Calculated properties

## scheelite-type LuVO4, point defect Vac_Lu
r²SCAN with HSE06 band edges results
remark: further charges may be stable
trap depth E_c − E_t (2+/+): 3.12 eV
trap level E_t − E_v (+/−): 1.39 eV
trap depth E_c − E_t (+/−): 2.79 eV

## AgInCr4Se8 (F-43m)
DFT (r2SCAN) results
energy above the ground-state hull: 0.0 meV per atom
cohesive energy E_c: 3.60 eV per atom
crystallographic density D_x: 5.63 g cm⁻³

## BaPd2SnSb (P4/nmm)
DFT (r2SCAN) results
hyperbolic spectral bandwidth Δ(ħω): 0.00 eV
interband ε_2 averaged over 800–2500 nm: 26

## wurtzite-stannite Cu2ZnGeS4, point defect Te_S (site 2 of 3), 1/16 substitution
DFT (PBEsol) results
substitution energy E_sub: 1.22 eV

## Ir2Cu3(10-11) surface (R-3m), 4.6-Å-thick slab
SOGGA results
remark: doubtful: it includes the strain energy of another functional's geometry
surface energy: 2.59 J m⁻²

## Am2ZrTiO6 (I4/m)
r²SCAN+U results
ε″ (interband, 3 eV): 2.1
ε″ (interband, 5 eV): 3.5

## akimotoite (MgSiO3)
DFT (r2SCAN) results
Raman shift of the strongest line: 796 cm⁻¹
area percentage of the strongest Raman peak: 57
differential Raman cross section per unit volume of the strongest line: 14 ×10⁻⁹ per cm per sr
Raman efficiency (total): 25 ×10⁻⁹ per cm per sr
mean optical dielectric constant: 3.00
observed: MgSiO3 (Pbca): electronic permittivity 2.69 (along b, 60 K, polarised infrared reflectance)

## AgCmTe2 (P-42_1m)
hybrid DFT (HSE06) results
calculated band gap E_g: 1.54 eV

## SrNiUSe3 (Cmcm)
DFT (r2SCAN) results
μ_0M_s: 0.16 T

## PrTbYb2S6 (P2_1/m), at a temperature of 600 K
r²SCAN+rVV10 results
50% thermal conductivity accumulation frequency at 100 nm grain size: 55 cm⁻¹
90% thermal conductivity accumulation frequency at 100 nm grain size: 106 cm⁻¹

## Cs2O(0001) [R-3m] on a Ba2ZrO4(001) [I4/mmm] substrate
r²SCAN+rVV10 results
work of separation W_sep: 0.261 J m⁻²
d_min (film–substrate): 3.42 Å
dipole potential step across the interface: -0.0524 eV

## Cr2Fe (Fmmm)
DFT (r2SCAN) results
volume per atom: 12.9 Å³/atom